{"formula": "Ba2Pd2Al", "sg": "Fdd2", "xc": "DFT-PBEsol", "remark": "doubtful", "c-axis length [angstrom]": 6.198}
{"formula": "ZrAl3-type Pd3In", "sg": "I4/mmm", "case": "-2% biaxial strain in the (100) plane", "xc": "DFT (r2SCAN)", "c-axis length [angstrom]": 15.00, "theoretical density [g cm⁻³]": 11.47, "mean nearest-neighbor separation [angstrom]": 2.739, "minimum first-shell distance around In [angstrom]": 2.732, "distance from In to its farthest first-shell neighbor [angstrom]": 2.897, "strain perpendicular to the (100) plane [%]": 2.432}
{"formula": "Pb3Te2Br2", "sg": "C2/m", "case": "+1.5% (001) biaxial strain", "xc": "DFT (r2SCAN)", "remark": "doubtful: two programs disagree under PBEsol", "c-axis length [angstrom]": 7.935, "strain perpendicular to the (001) plane [%]": -0.466}
{"formula": "Au3In2", "sg": "P-3m1", "case": "+0.8% (10-10) biaxial strain", "xc": "DFT (r2SCAN)", "c-axis length [angstrom]": 5.784, "theoretical density [g cm⁻³]": 12.84, "mean nearest-neighbor separation [angstrom]": 2.784, "minimum first-shell distance around Au [angstrom]": 2.762, "distance from Au to its farthest first-shell neighbor [angstrom]": 2.990, "strain perpendicular to the (10-10) plane [%]": -1.531, "measured": "unstrained Au3In2 (P-3m1): a = 4.537, c = 5.659 Å (X-ray diffraction)"}